First-principles data

antiperovskite manganese nickel nitride (Pm$\bar{3}$m, no. 221) by DFT-r2SCAN → volume 11.7 Å³ per atom; vs experiment: volume 11.74 Å³/atom (diffraction)
monoclinic Er$_{2}$PrRb$_{3}$S$_{6}$ (C2/m, no. 12) by r²SCAN+rVV10 → volume 27.4 Å³ per atom
trigonal Bi$_{2}$SrS$_{6}$ (P$\bar{3}$1m, no. 162) by DFT-PBEsol → volume 27.2 Å³ per atom
VSe (Pnma) by DFT-PBEsol → volume 15.2 Å³ per atom; vs experiment: VSe (P63/mmc): volume 16.59 Å³/atom (diffraction)
triclinic MoIn$_{2}$O$_{5}$ (P1, no. 1) by r²SCAN+U → volume 12.5 Å³ per atom
orthorhombic TaTiO$_{4}$ (Cmm2, no. 35) by DFT-r2SCAN → volume 11.3 Å³ per atom
triclinic C$_{26}$H$_{34}$N$_{4}$O$_{10}$ (P$\bar{1}$, no. 2) by r²SCAN+rVV10 → volume 8.7 Å³ per atom
tetragonal Bi$_{2}$SnY$_{4}$ (I$\bar{4}$2d, no. 122) by r²SCAN+rVV10 → volume 29.0 Å³ per atom